formula  symmetry  system  functional  remark  calculated E_gap [eV]  observed
ilmenite-type lithium metaniobate  -  -  r²SCAN  -  4.42  LiNbO3 (R3c): band gap = 4.0 eV (approximate value)
ZnSiPSb  Cc, no. 9  -  r²SCAN  -  1.11  -
WRu6Al5  Cmmm, no. 65  -  HSEsol  -  0.00  -
Sr4HgAs2S2  I4/mmm, no. 139  -  HSE06  -  0.80  -
Cs2KTiF6  Immm, no. 71  -  HSE06  -  3.26  -
CsK2CrO4  I-42m, no. 121  -  HSE06  -  2.26  -
BaAlGaB2O7  R3  +1.2% uniaxial strain along [11-20]  HSE06  -  6.10  -
Hf2TiGeO8  C222, no. 21  -  evGW0@PBEsol  -  5.60  -
hexagonal tungsten silicide  P6222, no. 180  -  HSE06  -  0.43  WSi2 (hexagonal, P6222): band gap = 0.4 eV (film, thermal gap from intrinsic region above 800 K, metastable phase, sheet resistivity vs temperature)
CsCuZrS3  Cmcm, no. 63  r²SCAN-relaxed geometry  r²SCAN's gap plus its shift to 300 K, by r²SCAN's harmonic phonons, and in part a learned potential's expansion of a structure that it relaxed and DFT didn't  -  0.62  band gap = 1.42 eV (diffuse reflectance)
C15H11ClLiN3O4  P-1  -  HSE06  -  3.61  -
CsBiCr2O8  C2/m  -  HSE06  -  2.79  -
Pb4CdS5  R-3m  -  r²SCAN  -  0.85  -
CsLaSiO4  P21/m, no. 11  -  HSE06  -  6.25  -
Ca3Ti2O7  Imm2, no. 44  -  HSE06  -  3.74  Ca3Ti2O7 (Cmc21): band gap = 3.94 eV (single crystal, 300 K, optical absorption)
Ag4GeTe4  Cmcm, no. 63  -  r²SCAN+rVV10  -  0.00  -
CsCl-type LiPd  -  +3% (111) biaxial strain  r²SCAN  -  0.00  -
SrBe2H6  C2/m, no. 12  -  r²SCAN  -  3.54  -
PbFCl-type bismuth(III) oxybromide  -  after r2SCAN+rVV10 structural relaxation  G0W0@r²SCAN, plus r²SCAN's shift by spin-orbit coupling  -  3.19  optical gap = 2.72 eV (powder, Kubelka-Munk plot, indirect (exponent 1/2), UV-vis diffuse reflectance)
Na2TbPuTe4  P2/m, no. 10  -  HSE06  4f levels left out  1.75  -
Ba3Zr2PbO9  P-3m1  -  LDA  -  3.02  -
Y3As2Bi  P-3m1  -  HSE06  -  0.00  -
SrPdO(PO4)  C2/c, no. 15  -  HSE06  -  0.00  -
HgBeZn2S4  R3m, no. 160  -  HSE12  -  2.38  -
InGaO3  R3c  -0.75% biaxial strain in the (0001) plane  PBE0  -  4.23  unstrained InGaO3 (β-Ga2O3 type, C2/m): band gap = 3.3 eV (approximate)
Fr2RbAsCl6  Fm-3m, no. 225  -  r²SCAN+rVV10  -  3.66  -
Mg4SnSiO8  P3m1, no. 156  -  HSE06  -  4.80  -
ordered GaTe0.5Se0.5  R3m, no. 160  -1.5% (0001) biaxial strain  HSE06+D3  -  1.71  GaTe0.5Se0.5 (alloy, monoclinic, C2/m): band gap = 1.8 eV (nanostructure, photoluminescence)
CeY3(BO3)4  R32  -  HSE06  -  4.77  -
MoSi4C5  R3m  +1% biaxial strain in the (0001) plane, other dimensions held  LDA  -  0.00  -
Ca3Cu2O4F2  I4/mmm, no. 139  -  HSE06  -  2.80  -
SrY2Si3O10  P-1, no. 2  -  HSE06  -  6.86  -